Task: estimate the GGA-PBEsol result for chalcopyrite AgAlSe₂ (I4̄2d).
Answer: average linear CTE at 300 K 3.719 10⁻⁶/K, Grüneisen coefficient at a temperature of 300 K 0.433, isobaric heat capacity Cp at T = 300 K 92.68 J/(mol K) and entropy S at T = 298.15 K 151.40 J/(mol K)

Task: estimate the GGA-PBEsol result for tetragonal AlLaNY₂ (P4/mmm).
Answer: average linear CTE at 300 K 7.851 10⁻⁶/K, Grüneisen coefficient at a temperature of 300 K 1.177, isobaric heat capacity Cp at T = 300 K 117.25 J/(mol K) and entropy S at T = 298.15 K 164.25 J/(mol K)

Q: What does r2SCAN meta-GGA give for PdAl2 (Fm-3m)?
A: The average linear CTE at 300 K is 9.512 10⁻⁶/K, the Grüneisen coefficient at a temperature of 300 K is 1.550, the isobaric heat capacity Cp at T = 300 K is 70.02 J/(mol K) and the entropy S at T = 298.15 K is 85.95 J/(mol K).

Q: What does PET-OMAD-S (machine-learned potential) give for cubic LuRu₂Zr (Fm3̄m)?
A: The average linear CTE at 300 K is 8.368 10⁻⁶/K, the Grüneisen coefficient at a temperature of 300 K is 1.742, the isobaric heat capacity Cp at T = 300 K is 96.68 J/(mol K) and the entropy S at T = 298.15 K is 139.96 J/(mol K).

Q: What does PET-OMAD-S (machine-learned potential) give for monoclinic Cu₃In₂O₆Sc (C2/m)?
A: The average linear CTE at 300 K is 1.839 10⁻⁶/K, the Grüneisen coefficient at a temperature of 300 K is 0.282, the isobaric heat capacity Cp at T = 300 K is 241.6 J/(mol K) and the entropy S at T = 298.15 K is 288.2 J/(mol K).

Task: estimate the PET-OMAD-S (machine-learned potential) result for cubic PbPd₆Sn (Fm3̄m).
Answer: average linear CTE at 300 K 14.24 10⁻⁶/K, Grüneisen coefficient at a temperature of 300 K 2.630, isobaric heat capacity Cp at T = 300 K 199.84 J/(mol K) and entropy S at T = 298.15 K 317.92 J/(mol K)

Q: What does r2SCAN meta-GGA give for trigonal Fe₃Si₂Ti (P3̄m1)?
A: The average linear CTE at 300 K is 6.938 10⁻⁶/K, the Grüneisen coefficient at a temperature of 300 K is 1.690 and the isobaric heat capacity Cp at T = 300 K is 125.88 J/(mol K).

Task: estimate the r2SCAN meta-GGA result for tetragonal BiO₈V₂Y (I4̄m2).
Answer: average linear CTE at 300 K 5.149 10⁻⁶/K, linear thermal expansivity normal to the c-axis at 300 K 3.218 10⁻⁶/K, linear thermal expansion coefficient parallel to the c axis at 300 K 9.010 10⁻⁶/K, Grüneisen coefficient at a temperature of 300 K 0.886, isobaric heat capacity Cp at T = 300 K 227.2 J/(mol K) and entropy S at T = 298.15 K 253.8 J/(mol K)

Task: estimate the PET-OMAD-S (machine-learned potential) result for cubic F₃H₅Sr₄ (P4̄3m).
Answer: average linear CTE at 300 K 19.67 10⁻⁶/K, Grüneisen coefficient at a temperature of 300 K 1.597, isobaric heat capacity Cp at T = 300 K 211.6 J/(mol K) and entropy S at T = 298.15 K 250.7 J/(mol K)

Task: estimate the GGA-PBEsol result for oP10-B₄Cr.
Answer: average linear CTE at 300 K 4.850 10⁻⁶/K, Grüneisen coefficient at a temperature of 300 K 1.280, isobaric heat capacity Cp at T = 300 K 69.25 J/(mol K) and entropy S at T = 298.15 K 39.135 J/(mol K)

Q: What does r2SCAN meta-GGA give for tetragonal NiPd₂Sn (P4/mmm)?
A: The average linear CTE at 300 K is 13.21 10⁻⁶/K, the Grüneisen coefficient at a temperature of 300 K is 2.552, the isobaric heat capacity Cp at T = 300 K is 99.80 J/(mol K) and the entropy S at T = 298.15 K is 148.36 J/(mol K).

Task: estimate the DFT-LDA result for Rb2SiH6 (Fm-3m) (remark: doubtful).
Answer: average linear CTE at 300 K 29.71 10⁻⁶/K, Grüneisen coefficient at a temperature of 300 K 1.507, isobaric heat capacity Cp at T = 300 K 108.45 J/(mol K) and entropy S at T = 298.15 K 136.71 J/(mol K)

In the lab, GaSb (F-43m) at ambient pressure shows a linear thermal expansion coefficient of 6.7 10⁻⁶/K (300 K), a Grüneisen parameter of 0.75 (high-temperature value, thermal expansion) and a heat capacity of 11.6 cal/(mol K) (298 K, calorimetry). In the lab, GaSb (zincblende, F-43m) at ambient pressure shows a standard entropy of 75 J/(mol K) (298 K).
Q: What does GGA-PBEsol give for zinc-blende GaSb (at 4 GPa)?
A: The average linear CTE at 300 K is 3.314 10⁻⁶/K, the Grüneisen coefficient at a temperature of 300 K is 0.479, the isobaric heat capacity Cp at T = 300 K is 47.24 J/(mol K) and the entropy S at T = 298.15 K is 75.56 J/(mol K).

Experiment gives Lu2O7Si2 (C2/m) a linear thermal expansion coefficient of 5.4 10⁻⁶/K (polycrystal, 295 to 1523 K, dilatometry up to 1250 °C).
Task: estimate the PET-OMAD-S (machine-learned potential) result for monoclinic Lu₂O₇Si₂ (C2/m).
Answer: average linear CTE at 300 K -1.973 10⁻⁶/K, Grüneisen coefficient at a temperature of 300 K -0.353, isobaric heat capacity Cp at T = 300 K 195.9 J/(mol K) and entropy S at T = 298.15 K 208.0 J/(mol K)

Q: What does PET-OMAD-S (machine-learned potential) give for antiperovskite AlCTi₃?
A: The average linear CTE at 300 K is 5.904 10⁻⁶/K, the Grüneisen coefficient at a temperature of 300 K is 1.111, the isobaric heat capacity Cp at T = 300 K is 101.85 J/(mol K) and the entropy S at T = 298.15 K is 104.05 J/(mol K).

Task: estimate the PET-OMAD-S (machine-learned potential) result for B2 CuPd (Pm3̄m).
Answer: average linear CTE at 300 K 14.07 10⁻⁶/K, Grüneisen coefficient at a temperature of 300 K 2.340, isobaric heat capacity Cp at T = 300 K 48.76 J/(mol K) and entropy S at T = 298.15 K 69.70 J/(mol K)

Task: estimate the PET-OMAD-S (machine-learned potential) result for B2 RuZr (Pm3̄m).
Answer: average linear CTE at 300 K 6.669 10⁻⁶/K, Grüneisen coefficient at a temperature of 300 K 1.587, isobaric heat capacity Cp at T = 300 K 47.46 J/(mol K) and entropy S at T = 298.15 K 62.60 J/(mol K)

Q: What does GGA-PBEsol give for monoclinic As₃B₄P (Cm)?
A: The average linear CTE at 300 K is 3.440 10⁻⁶/K, the Grüneisen coefficient at a temperature of 300 K is 0.726, the isobaric heat capacity Cp at T = 300 K is 132.88 J/(mol K) and the entropy S at T = 298.15 K is 115.84 J/(mol K).

Task: estimate the r2SCAN meta-GGA result for monoclinic AlGaSe₃ (Cc).
Answer: average linear CTE at 300 K 9.574 10⁻⁶/K, Grüneisen coefficient at a temperature of 300 K 0.616, isobaric heat capacity Cp at T = 300 K 115.40 J/(mol K) and entropy S at T = 298.15 K 168.35 J/(mol K)

When C (diamond, Fd-3m) is measured, the linear thermal expansion coefficient is 1 10⁻⁶/K (298 K), the Grüneisen parameter is 1.1 (298 K, from expansion) and the heat capacity is 6.25 J/(mol K) (273 to 373 K). When C (phase not stated) is measured, the standard entropy is 5.7 J/(mol K) (298 K).
Q: What does PET-OMAD-S (machine-learned potential) give for lonsdaleite (C)?
A: The average linear CTE at 300 K is 1.061 10⁻⁶/K, the Grüneisen coefficient at a temperature of 300 K is 0.702, the isobaric heat capacity Cp at T = 300 K is 6.603 J/(mol K) and the entropy S at T = 298.15 K is 2.581 J/(mol K).

Task: estimate the GGA-PBEsol result for delafossite AgInO2 (R-3m).
Answer: average linear CTE at 300 K 6.460 10⁻⁶/K, Grüneisen coefficient at a temperature of 300 K 0.980, isobaric heat capacity Cp at T = 300 K 83.04 J/(mol K) and entropy S at T = 298.15 K 106.60 J/(mol K)

Task: estimate the PET-OMAD-S (machine-learned potential) result for chalcopyrite As₂MgSn.
Answer: average linear CTE at 300 K 3.175 10⁻⁶/K, Grüneisen coefficient at a temperature of 300 K 0.331, isobaric heat capacity Cp at T = 300 K 93.52 J/(mol K) and entropy S at T = 298.15 K 143.72 J/(mol K)

Q: What does GGA-PBEsol give for wolframite-type O₄ScTa (P2/c)?
A: The average linear CTE at 300 K is 3.693 10⁻⁶/K, the Grüneisen coefficient at a temperature of 300 K is 0.752, the isobaric heat capacity Cp at T = 300 K is 113.04 J/(mol K) and the entropy S at T = 298.15 K is 107.82 J/(mol K).

Task: estimate the r2SCAN meta-GGA result for trigonal Si₂Sr (P3̄m1).
Answer: average linear CTE at 300 K 10.64 10⁻⁶/K, Grüneisen coefficient at a temperature of 300 K 1.146, isobaric heat capacity Cp at T = 300 K 68.31 J/(mol K) and entropy S at T = 298.15 K 85.74 J/(mol K)